Simulation summary

Formula & Space group & Case & Theory & Volume per atom [Å³/atom] & expt. \\
\hline
Ta & Im-3m & +1.5% biaxial strain in the (001) plane & r2SCAN meta-GGA & 18.3 & unstrained Ta (Im-3m): volume = 18.06 Å³/atom (diffraction) \\